Calculated properties

When CrYO4 (I41/amd) is measured, the bulk modulus is 136 GPa (zircon, powder, 300 K, high-pressure XRD). Calculations on CrYO4 in I4_1/amd with PET-OMat, Reuss's bound at 300 K, on a structure that the potential relaxed and DFT didn't yield a compression modulus of 114 GPa. Calculations on Bi3Ga3Sc10 in P-62m with r2SCAN yield a compression modulus of 75 GPa.